Mn2Au (I4/mmm, Z = 2, diffraction) | experimental | conventional cell volume 94.57 Å³, or 15.76 Å³ per atom
Fe2O3 (hematite, R-3c, hexagonal axes, 30 atoms per cell) | experimental | conventional cell volume 302.6 Å³, or 10.09 Å³ per atom
W (β, complex cubic, Pm-3n, 8 atoms per cell, 291 K) | experimental | conventional cell volume 128.9 Å³, or 16.11 Å³ per atom
C6H9N2Cl (P-1, 36 atoms per cell, 296 K, diffraction) | experimental | conventional cell volume 370.7 Å³, or 10.30 Å³ per atom
As2O3 (Fd-3m, 80 atoms per cell, 295 K, diffraction) | experimental | conventional cell volume 1358 Å³, or 16.97 Å³ per atom
NaC6O3N3H4S (P21/c, Z = 4, 193 K, diffraction) | experimental | conventional cell volume 878 Å³, or 12.19 Å³ per atom
FeB4 (orthorhombic Pnnm, Pnnm, Z = 2, single crystal X-ray diffraction) | experimental | conventional cell volume 72.75 Å³, or 7.28 Å³ per atom
CeAl3Ni2 (P6/mmm, 6 atoms per cell, polycrystal, powder X-ray diffraction) | experimental | conventional cell volume 99.65 Å³, or 16.61 Å³ per atom
K2Se (fluorite, Fm-3m, Z = 4, X-ray diffraction) | experimental | conventional cell volume 453 Å³, or 37.75 Å³ per atom
C10H12F6FeN4O6S2 (P-1, Z = 1, 173 K, diffraction) | experimental | conventional cell volume 503.1 Å³, or 12.27 Å³ per atom
ZnS (wurtzite, P63mc, 4 atoms per cell, from (10-10) surface unit mesh, LEED intensity analysis) | experimental | conventional cell volume 78.41 Å³, or 19.60 Å³ per atom
ThNi (Pnma, 16 atoms per cell, diffraction) | experimental | conventional cell volume 349.5 Å³, or 21.84 Å³ per atom
ThAl3 (P63/mmc, 8 atoms per cell) | experimental | conventional cell volume 168.5 Å³, or 21.07 Å³ per atom
Ag2H8C6SN4O6 (P-1, Z = 2, 273 K, diffraction) | experimental | conventional cell volume 587.1 Å³, or 10.87 Å³ per atom
CdF2 (fluorite, Fm-3m, Z = 4) | experimental | conventional cell volume 156.5 Å³, or 13.05 Å³ per atom
YbMgAu (Pnma, Z = 4, diffraction) | experimental | conventional cell volume 278.5 Å³, or 23.21 Å³ per atom